DFT results

r²SCAN+D3 run on zinc-blende AlP finished: a-axis lattice constant = 5.457 angstrom; vs measured: a = 5.45 Å (300 K)
PBEsol ΔSCF, scaled to measurement run on KGd(CO3)2 (R-3) finished: estimated lowest 4f→5d absorption energy of Ce³⁺ = 3.79 eV
r2SCAN meta-GGA run on YCu2In (P63/mmc) finished: principal component of the electric field gradient at the yttrium site = -0.85 ×10²¹ V/m², Y quadrupolar asymmetry parameter ηQ = 0.00, principal component of the electric field gradient at the copper site = -1.12 ×10²¹ V/m², Cu quadrupolar asymmetry parameter ηQ = 0.00, absolute value of eQV_zz/h at the copper nucleus = 5.97 MHz, highest Cu NQR frequency = 2.99 MHz
HSE06 hybrid DFT run on orthorhombic LaInO3 (Pnma), Hf substituting for In, 1 in 8 finished: computed widest DOS gap near the Fermi level EF = 4.244 eV, computed electronic gap between occupied and empty levels = 0.000 eV